crystal & symmetry & case & experiment & functional & remark & result \\
\hline
Fr3CmSb2O6 & P-3m1 & - & - & r2SCAN & - & V/N 23.9 Å³ per atom \\
nickelphosphide (trinickel phosphide) & - & - & - & r2SCAN & - & elastic compliance sum S11 + S12 at 0 K 4.10 1/TPa; s13(0 K) -2.53 1/TPa; s33(0 K) 6.58 1/TPa \\
calcium oxide & - & - & highest zone-centre phonon 295 cm⁻¹ (infrared dielectric response) & AM05 & without LO-TO splitting & top zone-centre optical mode 263 1/cm \\
Ca2SrTe3 & Immm & - & - & r²SCAN + SOC & - & intrinsic a-axis conductivity normalised by the relaxation time τ at 900 K 0.00021 ×10¹⁸ per Ω m s; undoped electrical conductivity over relaxation time along the b axis at 900 K 0.00021 ×10¹⁸ per Ω m s; intrinsic σ/τ along c at 900 K 0.00020 ×10¹⁸ per Ω m s \\
Ga2IrSc & Cmcm & -3% [010] uniaxial strain & - & r2SCAN & - & lattice parameter a 4.202 Å; unit-cell edge length b 9.348 Å; cell parameter along the c axis 6.759 Å; theoretical density 9.422 g/cm3; avg. NN distance r_NN 2.571 Å; d_min(Ga–first shell) 2.532 Å \\
monoclinic LaTaO4 & P21/c & Ti on Ta's site, in the growth that favours it most & - & r²SCAN with HSE06 band edges & - & formation energy in the -1 charge state with the Fermi level at the valence band maximum 2.83 eV; formation energy in the -2 charge state with the Fermi level at the valence band maximum 7.26 eV \\
Pd4MnBa2As3 & P-4m2 & - & - & r2SCAN & - & average Bader volume of Ba 24.4 Å³; average Bader volume of Mn 14.6 Å³; average Bader volume of Pd 20.7 Å³; average Bader volume of As 21.5 Å³ \\
InZn2Co & Pmmm & - & - & r2SCAN & - & maximum local moment m_max 1.42 Bohr magnetons; saturation magnetic polarisation J_s 0.00 T; absolute spin polarisation at the Fermi level 0.00 %; lowest energy among non-FM spin configurations, referenced to FM -17 meV per magnetic atom \\
Mg30CoHfO32 & P4/mmm & - & - & r²SCAN+U & - & calculated band-gap energy 0.16 eV \\
CoNiTe2 & Ibam & - & - & r²SCAN+rVV10 & - & Ni 3d PDOS at E_F (states/eV/Ni atom) 0.52; Co 3d PDOS at E_F (states/eV/Co atom) 0.76; Te 5s PDOS at E_F (states/eV/Te atom) 0.012; Te 5p PDOS at E_F (states/eV/Te atom) 0.37 \\
CrBaF5 & P212121 & - & - & r²SCAN+U and HSE06 & - & largest longitudinal piezoelectric stress constant 0.07 C m⁻²; effective d_33 along the optimum direction 1.2 pC/N; largest shear component of the piezoelectric strain tensor 4.0 pC/N; magnitude of the hydrostatic piezoelectric coefficient d_h 0.0 pC/N; longitudinal piezoelectric g constant maximised over direction 16.6 mV m/N; maximum thickness-mode electromechanical coupling coefficient k_t² 0.1 % \\
lutetium hafnate & C2/m & for T = 300 K & - & r2SCAN & - & frequency ω at which the normalized cumulative κ_L of 100 nm grains reaches 50% 56 1/cm; frequency ω at which the normalized cumulative κ_L of 100 nm grains reaches 90% 359 1/cm \\
CdCu2GeSSe3 & Cm & - & - & PET-OMat-S (machine-learned potential) & - & bulk modulus 59 GPa \\
MoSeS & P-3m1 & at 300 K & - & r²SCAN+rVV10 & - & phononic part of the thermal conductivity 44 W m-1 K-1; κ_L (isotopically pure) 50 W m-1 K-1; κ_lat (grain size 100 nm) 19 W m-1 K-1; phonon thermal diffusivity D_ph 24 mm²/s; C_V 1.86 MJ/(m³ K); anharmonic linewidth/frequency (heat-capacity-weighted, %) 0.26 \\
chalcopyrite zinc silicon nitride & - & (102) slab, N termination above Zn2Si2N2 & - & r2SCAN & - & surface formation energy 2.40 J m-2 \\
Ni2YGe2 & I4/mmm & (101) slab, half a layer of Y termination above Ni & - & r2SCAN & - & WF 3.51 eV \\
barium trimolybdate & P21/c & vacant barium site (Va(Ba)), growth conditions most conducive to defect formation & - & r²SCAN with HSE06 band edges & - & defect formation energy with E_F halfway between the VBM and CBM 2.82 eV \\
Tl2MoNaF6 & Fm-3m & ε_biax = +2% in the (111) plane & - & PET-OMat-S (machine-learned potential) & - & minimum optical phonon frequency ω_min at the Γ point (imaginary modes negative) -46.50 1/cm \\
Cu4Nb5Ge4 & I4/m & - & - & r2SCAN & - & zz component of the Cu electric-field-gradient tensor in its principal axis system -1.02 ×10²¹ V/m²; copper electric field gradient (EFG) asymmetry parameter 0.31; unsigned quadrupole coupling constant (QCC) of Cu 5.44 MHz; highest nuclear quadrupole resonance frequency of copper 2.76 MHz; zz component of the Ge electric-field-gradient tensor in its principal axis system 2.24 ×10²¹ V/m²; germanium electric field gradient (EFG) asymmetry parameter 0.46 \\
luzonite-type In3GaAs4 & P-43m & Sn on In's site & - & HSE06 & - & donor level (+1/0) above E_v 0.58 eV; donor level (+1/0) below E_c 0.00 eV \\
Ti3Hf2Si4 & P21/c & - & - & r2SCAN & - & CIE L* 75; colour parameter a* -1; CIE 1976 b* coordinate 3; C* 3 \\
calcium oxalate & Pmna & - & - & r2SCAN & - & shear modulus 12.4 GPa; modulus of elasticity 34.5 GPa; Poisson's coefficient ν 0.39; theoretical density 1.95 g/cm3; bulk modulus 51.2 GPa; A_U 33 \\
V2Ni3S8 & Pbam & - & - & r2SCAN & - & ΔE_hull 0.0 meV/atom; E_coh per atom 4.37 eV per atom; theoretical density 3.93 g/cm3 \\
tetragonal barium titanate & P4mm & interstitial molybdenum (Mo(i)) & - & r²SCAN with HSE06 band edges & further charges may be stable; By its imaginary polar vibration the perfect crystal would distort at 0 K, and these numbers are for the undistorted form & N_unpaired (q = +6) 0.00; N_unpaired (q = +5) 1; N_unpaired (q = +4) 2; N_unpaired (q = +2) 4; N_unpaired (q = +1) 3 \\